Computed values

Crystal  Space group  System  Theory  Result  experiment
GaAuPd2Sc4  R-3m, #166  -  r2SCAN  first-neighbor distance r(Sc–Pd) 2.78 Å; first-neighbor distance r(Sc–Au) 2.88 Å; first-neighbor distance r(Sc–Ga) 2.89 Å  -
CsScSe2O6  Pnma, #62  -  r2SCAN  mean atomic volume 17.4 Å3/atom  volume 17.12 Å³/atom (298 K, diffraction)
InLa3Se6  Cmc21, #36  -  r2SCAN+rVV10  conduction-band effective mass 0.97 m0  -
La3LuBeS7  P63  at 300 K  r2SCAN  κ_L ∥ a (within one 100 nm grain) 0.99 W/m·K; lattice thermal conductivity along the b axis within a single 100 nm grain 0.99 W/m·K; intragrain lattice thermal conductivity along c for a grain size of 100 nm 1.9 W/m·K  -
MgLiNaO2  P3m1, #156  -  r2SCAN  V_zz(Na) -0.52 ×10²¹ V/m²; electric field gradient asymmetry η at the sodium nucleus 0.00; Na NQCC (absolute value) 1.31 MHz; max. NQR freq. (Na) 0.657 MHz; V_zz(Li) 0.47 ×10²¹ V/m²; electric field gradient asymmetry η at the lithium nucleus 0.00  -
MoCuO4-III  -  temperature: 600 K  r2SCAN  heat-carrier mean free path (median) 9.0 nm; median velocity of the phonons responsible for heat conduction 3.0 km s⁻¹; median lifetime of heat-carrying phonons 2.8 ps  -
C15H10F2N2O5  Pc, #7  -  r2SCAN + spin-orbit coupling  r2SCAN gap with SOC 2.19 eV  -
Ba2CaTe3  P-3m1  -  LDA  formation energy -1.74 eV atom⁻¹  -